DFT results

BaNbSbO6 (space group P-31c), at 300 K by DFT-r2SCAN -> lattice contribution to the thermal conductivity parallel to a 4.5 W m⁻¹ K⁻¹, κ_L,b 4.5 W m⁻¹ K⁻¹, lattice thermal conductivity along [001] 2.5 W m⁻¹ K⁻¹
Sr2Bi2O5 (space group P2_1/m, monoclinic), 600 K by DFT-r2SCAN -> lattice contribution to the thermal conductivity parallel to a 1.2 W m⁻¹ K⁻¹, κ_L,b 1.9 W m⁻¹ K⁻¹, lattice thermal conductivity along [001] 1.9 W m⁻¹ K⁻¹
Dy2Be2GeO7 (space group P-42_1m, tetragonal), 300 K by DFT-r2SCAN -> lattice contribution to the thermal conductivity parallel to a 4.9 W m⁻¹ K⁻¹, κ_L,b 4.9 W m⁻¹ K⁻¹, lattice thermal conductivity along [001] 6.2 W m⁻¹ K⁻¹
CsNaSe (space group P4/nmm, tetragonal), 300 K by r2SCAN+rVV10 -> lattice thermal conductivity (k_L) 1.4 W m⁻¹ K⁻¹, isotope-pure lattice thermal conductivity (LTC) 1.4 W m⁻¹ K⁻¹, lattice thermal conductivity at a grain size of 100 nm 1.0 W m⁻¹ K⁻¹, phonon thermal diffusivity 1.1 mm²/s, heat capacity at constant volume (C_v) 1.23 MJ/(m³ K), heat-capacity-weighted anharmonic linewidth-to-frequency ratio in percent 3.2
CaAl2P2 (space group P6_3/mmc, hexagonal), 300 K by DFT-r2SCAN -> lattice contribution to the thermal conductivity parallel to a 18 W m⁻¹ K⁻¹, κ_L,b 18 W m⁻¹ K⁻¹, lattice thermal conductivity along [001] 12 W m⁻¹ K⁻¹
SrHCl (space group P4/nmm), at 600 K by DFT-r2SCAN -> lattice contribution to the thermal conductivity parallel to a 2.1 W m⁻¹ K⁻¹, κ_L,b 2.1 W m⁻¹ K⁻¹, lattice thermal conductivity along [001] 1.4 W m⁻¹ K⁻¹
Si2BAs (space group I-42d, tetragonal), 300 K by DFT-r2SCAN -> lattice contribution to the thermal conductivity parallel to a 90 W m⁻¹ K⁻¹, κ_L,b 90 W m⁻¹ K⁻¹, lattice thermal conductivity along [001] 87 W m⁻¹ K⁻¹
alpha-quartz germanium(IV) oxide, 300 K by DFT-r2SCAN -> lattice contribution to the thermal conductivity parallel to a 5.2 W m⁻¹ K⁻¹, κ_L,b 5.2 W m⁻¹ K⁻¹, lattice thermal conductivity along [001] 11 W m⁻¹ K⁻¹ [observed: GeO2 (P42/mnm): thermal conductivity 52.9 W/(m K) (film, 1100 nm, along c, 300 K, time-domain thermoreflectance)]
GaSb (gallium(III) antimonide), 300 K by r2SCAN+rVV10 -> lattice thermal conductivity (k_L) 38 W m⁻¹ K⁻¹, isotope-pure lattice thermal conductivity (LTC) 39 W m⁻¹ K⁻¹, lattice thermal conductivity at a grain size of 100 nm 11 W m⁻¹ K⁻¹, phonon thermal diffusivity 27 mm²/s, heat capacity at constant volume (C_v) 1.39 MJ/(m³ K), heat-capacity-weighted anharmonic linewidth-to-frequency ratio in percent 0.48 [observed: thermal conductivity 40 W/(m K) (300 K)]
YB4 (yttrium tetraboride) (space group P4/mbm, tetragonal), 600 K by DFT-r2SCAN (remark: metallic, and in good metals electrons carry most of the heat; by r2SCAN, their part is 39 W/(m K) at 300 K; the lattice part leaves out scattering by electrons, so may be too high) -> lattice contribution to the thermal conductivity parallel to a 17 W m⁻¹ K⁻¹, κ_L,b 17 W m⁻¹ K⁻¹, lattice thermal conductivity along [001] 18 W m⁻¹ K⁻¹
Sr3Te2S (space group P-3m1), at 600 K by r2SCAN+rVV10 -> lattice thermal conductivity (k_L) 1.9 W m⁻¹ K⁻¹, isotope-pure lattice thermal conductivity (LTC) 1.9 W m⁻¹ K⁻¹, lattice thermal conductivity at a grain size of 100 nm 1.6 W m⁻¹ K⁻¹, phonon thermal diffusivity 1.6 mm²/s, heat capacity at constant volume (C_v) 1.23 MJ/(m³ K), heat-capacity-weighted anharmonic linewidth-to-frequency ratio in percent 3.3
TaNbO2N2 (space group C2/m, monoclinic), 300 K by DFT-r2SCAN -> lattice thermal conductivity (k_L) 8.1 W m⁻¹ K⁻¹, isotope-pure lattice thermal conductivity (LTC) 8.1 W m⁻¹ K⁻¹, lattice thermal conductivity at a grain size of 100 nm 5.2 W m⁻¹ K⁻¹, phonon thermal diffusivity 3.6 mm²/s, heat capacity at constant volume (C_v) 2.28 MJ/(m³ K), heat-capacity-weighted anharmonic linewidth-to-frequency ratio in percent 2.2
SnSeS (space group P6_3mc, hexagonal), 600 K by r2SCAN+rVV10 -> lattice contribution to the thermal conductivity parallel to a 5.2 W m⁻¹ K⁻¹, κ_L,b 5.2 W m⁻¹ K⁻¹, lattice thermal conductivity along [001] 0.73 W m⁻¹ K⁻¹
ZnIn2Se2S2 (space group C2, monoclinic), 600 K by r2SCAN+rVV10 -> lattice thermal conductivity (k_L) 2.8 W m⁻¹ K⁻¹, isotope-pure lattice thermal conductivity (LTC) 2.9 W m⁻¹ K⁻¹, lattice thermal conductivity at a grain size of 100 nm 1.9 W m⁻¹ K⁻¹, phonon thermal diffusivity 1.8 mm²/s, heat capacity at constant volume (C_v) 1.61 MJ/(m³ K), heat-capacity-weighted anharmonic linewidth-to-frequency ratio in percent 3.0
β-Mn3Al9Si, 300 K by DFT-r2SCAN (remark: metallic, and in good metals electrons carry most of the heat; the lattice part leaves out scattering by electrons, so may be too high) -> lattice thermal conductivity (k_L) 7.3 W m⁻¹ K⁻¹, isotope-pure lattice thermal conductivity (LTC) 7.3 W m⁻¹ K⁻¹, lattice thermal conductivity at a grain size of 100 nm 5.3 W m⁻¹ K⁻¹, phonon thermal diffusivity 2.9 mm²/s, heat capacity at constant volume (C_v) 2.54 MJ/(m³ K), heat-capacity-weighted anharmonic linewidth-to-frequency ratio in percent 0.72
V2SiO5 (space group Fddd), at 300 K by r2SCAN+U -> lattice thermal conductivity (k_L) 13 W m⁻¹ K⁻¹, isotope-pure lattice thermal conductivity (LTC) 13 W m⁻¹ K⁻¹, lattice thermal conductivity at a grain size of 100 nm 9.7 W m⁻¹ K⁻¹, phonon thermal diffusivity 5.2 mm²/s, heat capacity at constant volume (C_v) 2.53 MJ/(m³ K), heat-capacity-weighted anharmonic linewidth-to-frequency ratio in percent 1.4
Li2BaBe4O6 (space group P4/ncc), at 600 K by DFT-r2SCAN -> lattice thermal conductivity (k_L) 3.0 W m⁻¹ K⁻¹, isotope-pure lattice thermal conductivity (LTC) 3.0 W m⁻¹ K⁻¹, lattice thermal conductivity at a grain size of 100 nm 2.8 W m⁻¹ K⁻¹, phonon thermal diffusivity 0.75 mm²/s, heat capacity at constant volume (C_v) 4.02 MJ/(m³ K), heat-capacity-weighted anharmonic linewidth-to-frequency ratio in percent 5.1
hcp cobalt metal (space group P6_3/mmc, hexagonal), 600 K by DFT-r2SCAN (remark: metallic, and in good metals electrons carry most of the heat; the lattice part leaves out scattering by electrons, so may be too high) -> lattice contribution to the thermal conductivity parallel to a 9.5 W m⁻¹ K⁻¹, κ_L,b 9.5 W m⁻¹ K⁻¹, lattice thermal conductivity along [001] 7.9 W m⁻¹ K⁻¹
Ga4SbAs3 (space group P-43m, cubic), 600 K by r2SCAN+rVV10 -> lattice thermal conductivity (k_L) 13 W m⁻¹ K⁻¹, isotope-pure lattice thermal conductivity (LTC) 13 W m⁻¹ K⁻¹, lattice thermal conductivity at a grain size of 100 nm 6.5 W m⁻¹ K⁻¹, phonon thermal diffusivity 7.5 mm²/s, heat capacity at constant volume (C_v) 1.70 MJ/(m³ K), heat-capacity-weighted anharmonic linewidth-to-frequency ratio in percent 1.4
Na5Nd4Si4O16F (space group I-4, tetragonal), 300 K by DFT-r2SCAN -> lattice contribution to the thermal conductivity parallel to a 0.91 W m⁻¹ K⁻¹, κ_L,b 0.91 W m⁻¹ K⁻¹, lattice thermal conductivity along [001] 1.2 W m⁻¹ K⁻¹
BaMg2P2 (space group P-3m1, trigonal), 300 K by r2SCAN+rVV10 -> lattice thermal conductivity (k_L) 6.8 W m⁻¹ K⁻¹, isotope-pure lattice thermal conductivity (LTC) 7.0 W m⁻¹ K⁻¹, lattice thermal conductivity at a grain size of 100 nm 4.0 W m⁻¹ K⁻¹, phonon thermal diffusivity 4.5 mm²/s, heat capacity at constant volume (C_v) 1.51 MJ/(m³ K), heat-capacity-weighted anharmonic linewidth-to-frequency ratio in percent 1.1
Mg2CrV3O8 (space group R-3, rhombohedral), 600 K by r2SCAN+U -> lattice contribution to the thermal conductivity parallel to a 14 W m⁻¹ K⁻¹, κ_L,b 14 W m⁻¹ K⁻¹, lattice thermal conductivity along [001] 15 W m⁻¹ K⁻¹
Na2ZnSiO4 (space group Pc), at 600 K by DFT-r2SCAN -> lattice thermal conductivity (k_L) 2.7 W m⁻¹ K⁻¹, isotope-pure lattice thermal conductivity (LTC) 2.7 W m⁻¹ K⁻¹, lattice thermal conductivity at a grain size of 100 nm 2.2 W m⁻¹ K⁻¹, phonon thermal diffusivity 0.89 mm²/s, heat capacity at constant volume (C_v) 3.02 MJ/(m³ K), heat-capacity-weighted anharmonic linewidth-to-frequency ratio in percent 6.0
AgMnCrS4 (space group Imma, orthorhombic), 600 K by DFT-r2SCAN (remark: metallic, and in good metals electrons carry most of the heat; the lattice part leaves out scattering by electrons, so may be too high) -> lattice thermal conductivity (k_L) 2.7 W m⁻¹ K⁻¹, isotope-pure lattice thermal conductivity (LTC) 2.7 W m⁻¹ K⁻¹, lattice thermal conductivity at a grain size of 100 nm 2.1 W m⁻¹ K⁻¹, phonon thermal diffusivity 1.3 mm²/s, heat capacity at constant volume (C_v) 2.16 MJ/(m³ K), heat-capacity-weighted anharmonic linewidth-to-frequency ratio in percent 2.5
sulvanite Cu3NbSe4 (space group P-43m), at 600 K by DFT-r2SCAN -> lattice thermal conductivity (k_L) 2.5 W m⁻¹ K⁻¹, isotope-pure lattice thermal conductivity (LTC) 2.5 W m⁻¹ K⁻¹, lattice thermal conductivity at a grain size of 100 nm 1.6 W m⁻¹ K⁻¹, phonon thermal diffusivity 1.4 mm²/s, heat capacity at constant volume (C_v) 1.80 MJ/(m³ K), heat-capacity-weighted anharmonic linewidth-to-frequency ratio in percent 4.8
SrFe3O(PO4)3 (space group P2_1/m, monoclinic), 300 K by r2SCAN+U -> lattice contribution to the thermal conductivity parallel to a 1.8 W m⁻¹ K⁻¹, κ_L,b 4.0 W m⁻¹ K⁻¹, lattice thermal conductivity along [001] 1.7 W m⁻¹ K⁻¹
Ta5N6 (space group P6_3/mcm, hexagonal), 600 K by DFT-r2SCAN (remark: metallic, and in good metals electrons carry most of the heat; by r2SCAN, their part is 5.3 W/(m K) at 300 K; the lattice part leaves out scattering by electrons, so may be too high) -> lattice contribution to the thermal conductivity parallel to a 5.1 W m⁻¹ K⁻¹, κ_L,b 5.1 W m⁻¹ K⁻¹, lattice thermal conductivity along [001] 3.8 W m⁻¹ K⁻¹
Sr3YbRhO6 (space group R-3c, rhombohedral), 600 K by DFT-r2SCAN -> lattice contribution to the thermal conductivity parallel to a 2.2 W m⁻¹ K⁻¹, κ_L,b 2.2 W m⁻¹ K⁻¹, lattice thermal conductivity along [001] 3.8 W m⁻¹ K⁻¹
CaZn2P2 (space group P-3m1, trigonal), 600 K by DFT-r2SCAN -> lattice contribution to the thermal conductivity parallel to a 3.4 W m⁻¹ K⁻¹, κ_L,b 3.4 W m⁻¹ K⁻¹, lattice thermal conductivity along [001] 2.3 W m⁻¹ K⁻¹
Nb2Al (space group P42/mnm), at 300 K by DFT-r2SCAN (remark: metallic, and in good metals electrons carry most of the heat; the lattice part leaves out scattering by electrons, so may be too high) -> lattice contribution to the thermal conductivity parallel to a 16 W m⁻¹ K⁻¹, κ_L,b 16 W m⁻¹ K⁻¹, lattice thermal conductivity along [001] 22 W m⁻¹ K⁻¹ [observed: thermal conductivity 11.8 W/(m K)]
BaCa2Bi2 (space group P-3m1, trigonal), 600 K by r2SCAN+rVV10 -> lattice thermal conductivity (k_L) 1.4 W m⁻¹ K⁻¹, isotope-pure lattice thermal conductivity (LTC) 1.4 W m⁻¹ K⁻¹, lattice thermal conductivity at a grain size of 100 nm 1.1 W m⁻¹ K⁻¹, phonon thermal diffusivity 1.3 mm²/s, heat capacity at constant volume (C_v) 1.03 MJ/(m³ K), heat-capacity-weighted anharmonic linewidth-to-frequency ratio in percent 2.9
aragonite-type neodymium borate, 300 K by DFT-r2SCAN -> lattice contribution to the thermal conductivity parallel to a 3.9 W m⁻¹ K⁻¹, κ_L,b 3.8 W m⁻¹ K⁻¹, lattice thermal conductivity along [001] 3.9 W m⁻¹ K⁻¹